First-principles data

orthorhombic Bi1 K1 (space group Imma) | DFT-r2SCAN | smallest principal plasma frequency ħω_p 1.71 eV | flat-surface solar absorptance 51 % | plasmonic quality factor −ε1/ε2 at 1550 nm 0.00 | optical reflectivity at a wavelength of 1550 nm 33 % | difference in %R between polarizations (λ = 1550 nm) 47 points | intermediate principal plasma energy normalized to the largest 0.67
hexagonal Ca1 F2 (space group P-62m) | PET-OMAD, Reuss's bound at 300 K (on a structure that the potential relaxed and DFT didn't) | KR (300 K, MLIP) 81 GPa; vs experimental value: Ca1 F2 (Fm-3m): bulk modulus = 82.74 GPa
alpha-HGaO2 (space group Pnma), (010) surface, 7.4 Å film | HSE06@PBE | theoretical direct gap Eg,dir 4.328 eV; vs experimental value: HGaO2 (Pnma): band gap = 4.9 eV (nanostructure, UV-vis absorption)
orthorhombic Hg1 In1 O1 (space group Cmme), at 9 GPa | DFT-PBEsol | DOS within ~0.2 eV of EF 0.350 states/eV per atom
tetragonal O2 Te1 Y2 (space group I4/mmm) | DFT-r2SCAN | volumetric mass density 5.84 g/cc | energy relative to competing phases -108 meV atom⁻¹ | E_coh 6.49 eV/atom
orthorhombic C1 K1 N1 O1 (space group Ima2) | r2SCAN+rVV10 | ΔEf -1.1 eV/atom
KMgBr3 (space group Pnma) | DFT-r2SCAN | volumetric mass density 3.51 g/cc | energy relative to competing phases -8 meV atom⁻¹ | E_coh 3.15 eV/atom
orthorhombic Bi1 Ir1 Se1 (space group Pmn21) | DFT-HSE06 | theoretical direct band gap 1.16 eV
cubic Al2 Ce1 (space group Fd-3m), substitutional Sn impurity at the Al site, 1 in 16 | DFT-PBEsol (remark: doubtful) | total spin magnetic moment of the cell 6.043 Bohr magnetons
monoclinic Ga2 I8 Mg1 (space group C2/m) | r2SCAN+rVV10 | ΔEf -0.7 eV/atom
tetragonal Bi2 Hf1 O4 Se1 (space group P4/mmm) | DFT-HSE06 | theoretical direct band gap 2.12 eV
tetragonal O12 P4 Rb2 Sr1 (space group I-4) | DFT-r2SCAN | volumetric mass density 3.20 g/cc | energy relative to competing phases -14 meV atom⁻¹ | E_coh 5.28 eV/atom
Pt3Ge on Ru(0001) at 150 °C and −2% strain | RPBE energies in a Boltzmann average over cells with 0 to 3 CO | adsorbed CO coverage 0.00 ML
triclinic F6 Hg2 Li1 Sb1 (space group P1) | DFT-r2SCAN | ΔEf -2.1 eV/atom
tetragonal Co2 Ge2 Th1 (space group P4/nmm) | DFT-r2SCAN | ΔEf -0.5 eV/atom
SnSSe (space group C2/m), sheet, 3 layers | DFT (LDA) | cleaving energy 0.2 J/m2